First-principles data

According to r²SCAN+rVV10, NaAg3Ti2Se6 (#157) has an E_f of -0.81 eV per atom.
At the r²SCAN+rVV10 level, Cd2OTe (I-42d) (remark: without scattering by electrons) shows a phononic thermal conductivity κph parallel to the crystallographic a axis at room temperature from the BTE at the r2SCAN level of 2.05 W/m-K, a b-axis lattice thermal conductivity at room temperature from the Boltzmann transport equation with r2SCAN of 2.05 W/m-K, a c-axis lattice thermal conductivity at room temperature from the Boltzmann transport equation with r2SCAN of 1.88 W/m-K, a mean κ_lat at room temperature with no phonon–isotope scattering (r2SCAN phonon BTE) of 2.01 W/m-K and a phonon thermal conductivity κph in the direction where it is highest, from the Boltzmann equation with r2SCAN at room temperature of 2.05 W/m-K.
At the r²SCAN+rVV10 with HSE06 band edges level, a Th self-interstitial in thorium nitride iodide (#129) shows an E(4+/3+) - E_VBM of 1.00 eV, an E_CBM - E(4+/3+) of 2.71 eV, an E(3+/2+) - E_VBM of 1.84 eV, an E_CBM - E(3+/2+) of 1.87 eV, an E(2+/+) - E_VBM of 2.18 eV and an E_CBM - E(2+/+) of 1.54 eV.
At the hybrid DFT (HSE06) level, Ba2AuP (#160) shows a calculated Eg of 1.22 eV.
According to HSEsol, gold has a shear modulus (isotropic average) of 26.9 GPa, an E_iso of 76.8 GPa, a Poisson's ratio of a randomly oriented polycrystal of 0.426, a C11 of 191 GPa, a C12 of 163 GPa and a C13 of 163 GPa. As measured, it has a shear modulus of 28.5 GPa (polycrystal, hard drawn), a Young's modulus of 79 GPa, a Poisson's ratio of 0.42, a C11 of 186 GPa (fcc, single crystal, 298 K) and a C12 of 166 GPa (single crystal).
According to vdW-DF-cx, gallium arsenide has a shear modulus (isotropic average) of 42.4 GPa, an E_iso of 105 GPa, a Poisson's ratio of a randomly oriented polycrystal of 0.239, a C11 of 106 GPa, a C12 of 47.8 GPa and a C13 of 47.8 GPa. In the lab, GaAs (F-43m) shows a shear modulus of 48.7 GPa, a Young's modulus of 118 GPa, a Poisson's ratio of 0.24, a C11 of 118.8 GPa (zinc blende) and a C12 of 53.8 GPa (cubic, single crystal).
According to DFT (r2SCAN), NpPd5Al2 (#139) has an electric field gradient Vzz at Al of -0.49 ×10²¹ V/m², an Al-site field-gradient asymmetry parameter of 0.03, a magnitude of the Al quadrupole coupling constant of 1.74 MHz and a highest NQR transition frequency for Al of 0.522 MHz.
According to r²SCAN+U, FeOsO4 (#109) (for T = 600 K) has a third-order force as a percentage of the second-order force for classical thermal displacements of 21, a percent of heat-carrying phonon scattering due to four-phonon processes of 8 and a percentage contribution of tunneling to thermal conductivity of 6.
At the DFT (r2SCAN) level, Ag2RhV2S6 (#2) shows an E(VB) − E(VB−1) in the spin channel of the valence-band maximum of 0.16 eV.
According to DFT (r2SCAN), Cs2Sb2O5 (#1) has a hole effective mass at 9° from the b axis of 4.4 m_e, a mh* (21° from a*) of 12 m_e and an effective mass of holes in a direction inclined at 21° to [1−11] of 18 m_e.
According to DFT (PBEsol), Sr2CP2BrI (Cm) has an E_f of -0.96 eV per atom.
According to r²SCAN+U+rVV10, KMn2InBr6 (C2/c) has an E_f of -1.23 eV per atom.
According to r²SCAN+rVV10 with HSE06 band edges, a Dy self-interstitial in DyPSe3S (#2) (in the growth limit that most favours this defect) (remark: further charges may be stable) has a ΔEf(q = +3) with the Fermi energy at the VBM of 0.21 eV, a ΔEf(q = +2) with the Fermi energy at the VBM of 0.86 eV, a ΔEf(q = +1) with the Fermi energy at the VBM of 1.46 eV and a ΔEf(q = 0) with the Fermi energy at the VBM of 3.26 eV.
According to PET-OMAD-S (machine-learned potential), Ta2Nb3V (#166) has a transverse wave speed cT in a polycrystalline solid of 1.749 km/s and a Debye temperature derived from elastic moduli of 228.5 K.
At the DFT (r2SCAN) level, BaMg2Pb2 (P4/nmm) shows an incompressibility of 36 GPa.
At the r²SCAN+rVV10 with HSE06 band edges level, the VB(010)/BaMg2As2(0001) interface, fit 2 (remark: this method failed a lab check: a barrier's change between two metals on one substrate) shows a Schottky barrier Φn of 0.299 eV and a Schottky barrier Φp of 1.27 eV.